Computed values

DFT-PBEsol gives CaSi2 (space group I41/amd) a ρ_calc of 2.662 g/cm3, a ⟨d_NN⟩ of 2.547 angstrom, a lattice parameter a of 4.224 angstrom, a c of 13.46 angstrom and a mean Ca-site bond distance (CN = 12) of 3.154 angstrom. Measurements on CaSi2 (I41/amd) find a density of 2.58 g/cm³ (α-ThSi2 type, high-pressure high-temperature synthesised form, X-ray diffraction) and a = 4.283, c = 13.52 Å. DFT (r2SCAN) gives Tc2N (space group P63/mmc) a ρ_calc of 10.44 g/cm3, a decomposition energy ΔE_d (compound minus competing phases) of -27 meV per atom, a cohesion energy of 5.98 eV/atom and a DOS at E_F of 0.46 per eV per atom. r2SCAN+rVV10 gives a-Te0.41S0.31Sb0.28 (remark: a learned potential made the glass) a volumetric mass density of 5.020 g/cm3, a Young's modulus of elasticity of 20.137 GPa, a mean coordination number of 2.417, a bond length (mean) of 2.663 angstrom and a ΔE_form of -0.064 eV/atom. r2SCAN+U predicts that Ag2Cu9AuO6 (space group P-3m1) has a ρ_calc of 7.08 g/cm3 and a decomposition energy ΔE_d (compound minus competing phases) of 94 meV per atom. r2SCAN+U gives nickel metavanadate (NiV2O6) (space group C2/c) a ρ_calc of 3.61 g/cm3 and a decomposition energy ΔE_d (compound minus competing phases) of 1 meV per atom. r2SCAN+rVV10 gives Si3As4O12 (space group I-43d) a ρ_calc of 3.66 g/cm3 and a cohesion energy of 5.27 eV/atom. DFT (r2SCAN) predicts that CaIn5O8 (space group F-43m) has a ρ_calc of 6.18 g/cm3, a decomposition energy ΔE_d (compound minus competing phases) of 55 meV per atom, a cohesion energy of 4.57 eV/atom and a DOS at E_F of 0.09 per eV per atom. DFT (r2SCAN) gives CaNb2O4 (space group Pbcm) a ρ_calc of 5.47 g/cm3, a decomposition energy ΔE_d (compound minus competing phases) of -80 meV per atom and a cohesion energy of 6.69 eV/atom. r2SCAN+rVV10 predicts that Ba2Ag17 (space group R-3m) has a ρ_calc of 9.11 g/cm3, a decomposition energy ΔE_d (compound minus competing phases) of 1 meV per atom, a cohesion energy of 3.15 eV/atom and a DOS at E_F of 0.22 per eV per atom. r2SCAN+rVV10 predicts that BiAlSe2F4 (space group P1) has a ρ_calc of 5.27 g/cm3, a decomposition energy ΔE_d (compound minus competing phases) of 81 meV per atom and a cohesion energy of 4.31 eV/atom. r2SCAN+rVV10 predicts that CrHfNSe2 (space group P21/m) has a ρ_calc of 7.69 g/cm3, a decomposition energy ΔE_d (compound minus competing phases) of 17 meV per atom, a cohesion energy of 5.50 eV/atom and a DOS at E_F of 0.09 per eV per atom. DFT (r2SCAN) predicts that K8SnSb4 (space group Fd-3m) has a ρ_calc of 2.79 g/cm3, a decomposition energy ΔE_d (compound minus competing phases) of -32 meV per atom and a cohesion energy of 2.15 eV/atom. DFT (r2SCAN) predicts that Sc2Zr4N3 (space group P42/mnm) has a ρ_calc of 5.75 g/cm3, a decomposition energy ΔE_d (compound minus competing phases) of 83 meV per atom, a cohesion energy of 6.38 eV/atom and a DOS at E_F of 0.54 per eV per atom. DFT (r2SCAN) gives Cs4AsS5 (space group C2/m) a ρ_calc of 3.45 g/cm3, a decomposition energy ΔE_d (compound minus competing phases) of 25 meV per atom and a cohesion energy of 3.10 eV/atom. r2SCAN+rVV10 predicts that amorphous hafnium zirconium lanthanum oxynitride (Hf0.39Zr0.36La0.25O1.711N0.109) (remark: a learned potential made the glass) has a density d of 7.14 g/cm3. DFT (r2SCAN) gives Ta2TiSi2C5 (space group P3m1) (P3m1 configuration, 10% heteroatomic pairs) a ρ_calc of 7.023 g/cm3, a ⟨d_NN⟩ of 1.972 angstrom, a lattice parameter a of 3.234 angstrom and a c of 27.45 angstrom. r2SCAN+rVV10 predicts that VZr2S3Se3 (space group P3m1) has a ρ_calc of 4.619 g/cm3, a ⟨d_NN⟩ of 2.546 angstrom, a lattice parameter a of 3.631 angstrom, a c of 17.83 angstrom and a mean V-site bond distance (CN = 6) of 2.498 angstrom. a learned potential predicts that amorphous Si61Y24Ta8Ti7 oxide has a volumetric mass density of 3.424 g/cm3, an atomic number density ρ_0 of 69.177 atoms/nm³ and an average cation coordination number of 4.750. DFT (r2SCAN) gives ordered Mo5Ge0.4Si1.6 (space group I41/amd) (non-spin-polarized) a ρ_calc of 9.01 g/cm3, a cohesion energy of 5.54 eV/atom and a DOS at E_F of 0.455 per eV per atom. DFT (r2SCAN) predicts that Cr3AlB4 (space group Pmmm) has a ρ_calc of 5.38 g/cm3, a decomposition energy ΔE_d (compound minus competing phases) of -4 meV per atom, a cohesion energy of 5.23 eV/atom and a DOS at E_F of 0.20 per eV per atom. DFT-PBEsol gives FeCo4Si2 (space group R-3m) a ρ_calc of 7.392 g/cm3, a ⟨d_NN⟩ of 2.290 angstrom, a lattice parameter a of 3.812 angstrom, a c of 18.63 angstrom and a d_avg (Co site to first-shell neighbours) of 2.458 angstrom. DFT (r2SCAN) gives Ba2Ru3O9 (space group I23) a ρ_calc of 5.86 g/cm3. DFT (r2SCAN) predicts that Ba2Pt4ZnIn3 (space group P-4m2) has a ρ_calc of 10.2 g/cm3. r2SCAN+rVV10 gives a-Te0.76Ge0.24 (remark: a learned potential made the glass) a volumetric mass density of 5.318 g/cm3, a Young's modulus of elasticity of 18.153 GPa, a mean coordination number of 2.557, a bond length (mean) of 2.695 angstrom and a ΔE_form of 0.074 eV/atom.